## o-diphosphorus pentoxide, at a temperature of 600 K
r2SCAN meta-GGA results
median group velocity of heat-carrying phonons: 2.7 km/s

## As4 Ba1 Mg2 Sr2 (space group C2/m)
PET-OMat-S (machine-learned potential) results
polycrystalline shear modulus in the Voigt-Reuss-Hill approximation: 24.45 GPa
Young's modulus (Voigt–Reuss–Hill average): 61.32 GPa
highest Γ-point phonon frequency of the simulation cell: 271.8 cm^-1
excess enthalpy over a mechanical mixture of C2/m Ba3Mg2As4 and C2/m Sr3Mg2As4: 21.92 meV atom⁻¹
Voigt-Reuss-Hill Poisson ratio ν_VRH: 0.254
longitudinal wave speed cL in a polycrystal: 4.144 km/s

## amorphous Ta84Al16 oxide
r²SCAN+rVV10 results
remark: a learned potential made the glass; this method failed its lab check; its conductivities tend to be low
Allen–Feldman thermal conductivity κAF at T = 100 K: 0.346 W m-1 K-1
Allen–Feldman thermal conductivity κAF at T = 150 K: 0.463 W m-1 K-1
Allen–Feldman thermal conductivity κAF at T = 200 K: 0.547 W m-1 K-1
Allen–Feldman thermal conductivity κAF at T = 250 K: 0.609 W m-1 K-1
Allen–Feldman thermal conductivity κAF at T = 400 K: 0.720 W m-1 K-1
Allen–Feldman thermal conductivity κAF at T = 500 K: 0.758 W m-1 K-1

## B1 F1 N2 Sr2 (space group Pnma), electrons
r²SCAN+SOC results
S (300 K, doping 1e+18 cm⁻³): -395 uV/K
S (300 K, doping 1e+19 cm⁻³): -205 uV/K
S (300 K, doping 1e+20 cm⁻³): -64 uV/K

## single-layer arsenene in contact with RuAl (110)
r²SCAN+rVV10 results
remark: the sheet didn't stay whole
energy per unit area to separate the interface into unrelaxed slabs: 2.05 J m⁻²
interface distance d: 2.36 Å
work function Φ of the contact: 4.84 eV
vacuum level (VL) shift due to the added sheet: -0.272 eV

## Sc2ZrN2 (space group Immm)
r2SCAN meta-GGA results
average volume of scandium atoms by Bader partitioning: 10.9 Å³
average volume of zirconium atoms by Bader partitioning: 21.0 Å³
average volume of nitrogen atoms by Bader partitioning: 14.1 Å³

## tetragonal spinel magnesium manganite
r²SCAN+U and HSE06 results
high-frequency relative permittivity: 4.08
ionic dielectric constant: 5.99
refractive index: 2.02
n_max − n_min: 0.242
normal-incidence reflectance below the band gap: 0.114
electronic polarizability: 9.26 Å³ per formula unit

## BiO2 (space group C2/c)
r2SCAN meta-GGA results
remark: without LO-TO splitting
highest optical phonon frequency at Γ: 656 cm^-1

## Fr1 La1 Mn1 Se3 (space group Cmcm)
r²SCAN+rVV10 results
mean net atomic charge of Fr from Bader analysis: 0.81 e
mean net atomic charge of La from Bader analysis: 1.84 e
mean net atomic charge of Mn from Bader analysis: 1.04 e
mean net atomic charge of Se from Bader analysis: -1.23 e

## RhPd14Sn (space group Amm2)
r2SCAN meta-GGA results
electron occupation of the 5p subshell per tin atom: 2.5
mean energy of the filled tin 5p states measured from the Fermi level: -4.34 eV

## zinc-blende GaSb (space group F-43m)
DFT-LDA results
calculated energy band gap: 0.1 eV
measured: band gap = 0.75 eV (zincblende, 300 K, direct)

## Cu3 La1 Rh2 (space group P6/mmm)
r2SCAN meta-GGA results
bare conduction-electron plasma energy Ep: 3.14 eV
smallest principal Drude plasma energy ħω_p: 3.00 eV
energy of the lowest plasmon mode: 7.35 eV
Q_LSP (−ε′/ε″) at 633 nm: 0.40
solar absorptance αs (opaque): 36 %
visible light transmittance of a 10 nm film: 23 %

## alpha-PbNi(SeO3)2
r²SCAN+U results
electron density-of-states effective mass: 2.4 m0
NC (300 K): 9.2e+19 cm⁻³
spacing of the two lowest conduction bands in the spin channel of the CBM: 0.14 eV
effective mass (holes): 7.4 m0
hole DOS effective mass: 11 m0
effective density of states in the valence band at room temperature: 8.8e+20 cm⁻³

## Ge1 Mn2 Ru4 Si1 (space group P4/mmm)
MS0 results
net spin moment: 0.8 μ_B/atom

## Ga1 La1 O1 P2 Zn1 (space group P-3m1), temperature: 300
Boltzmann equation in PET-MAD, on a structure that the potential relaxed and DFT didn't results
average phonon thermal conductivity at room temperature from Boltzmann transport with an ML potential: 7.56 W m-1 K-1
largest principal value of the lattice thermal conductivity tensor at room temperature (machine learning interatomic potential, phonon BTE): 10.73 W m-1 K-1
LTC in the most thermally resistive direction at room temperature from the phonon Boltzmann equation with MLIP force constants: 1.23 W m-1 K-1
κL anisotropy (max/min) at room temperature from the phonon BTE with an ML potential: 8.75
average isotopically pure lattice thermal conductivity at room temperature (BTE, machine-learning potential): 7.90 W m-1 K-1
MLIP-BTE average phonon linewidth normalized by frequency at room temperature: 1.41 %

## Be1 Ca1 Cd1 F4 O4 S1 (space group I-4m2)
a hybrid's calculation of manganese's light (HSE06 ΔSCF on r²SCAN+U's structure, scaled to measurement) results
luminescence energy of divalent manganese: 2.64 eV

## F6 Hg1 Ir1 (space group R-3)
r2SCAN meta-GGA results
Curie–Weiss temperature: -2.3 K

## O7 Pu1 Si2 Yb1 (space group C2)
r²SCAN+U results
electric field gradient Vzz at Si: 2.20 ×10²¹ V/m²
EFG asymmetry (Si): 0.21

## ordered Rb0.8Na0.2H (space group R-3m)
r2SCAN meta-GGA results
theoretical density: 2.542 g/cc
mean nearest-neighbour distance: 2.867 Å
unit-cell edge length a: 4.064 Å
lattice constant c: 50.68 Å
average Na-site bond length (6 nearest neighbors): 2.685 Å

## Ruddlesden-Popper Ba4Zr3S10 (space group I4/mmm)
r²SCAN+rVV10 results
electron occupation of the 5p subshell per barium atom: 6.0
band center ε_5p − E_VBM of occupied Ba states: -12.62 eV
electron occupation of the 4d subshell per zirconium atom: 2.7
electron occupation of the 3p subshell per sulfur atom: 5.0
band center ε_3p − E_VBM of occupied S states: -2.17 eV

## Cu1 Mn1 Ni6 (space group Fm-3m)
r2SCAN meta-GGA results
net spin moment: 0.9 μ_B/atom

## CaFe3Si2O8(OH) (space group Pnma)
r²SCAN+U results
ΔE_hull: 0.0 meV atom⁻¹
theoretical density: 4.04 g/cc
measured: density = 4.064 g/cm³ (ilvaite, calculated from X-ray cell)

## Cr3 Si1 Sr1 (space group R-3m)
r2SCAN meta-GGA results
site magnetic moment (max.): 2.44 μB
magnetization: 0.00 T
unsigned degree of spin polarisation at EF: 0.00 %

## Co6 Ge6 V1 (space group P6/mmm)
optB86b-vdW results
net spin moment: 0.1 μ_B/atom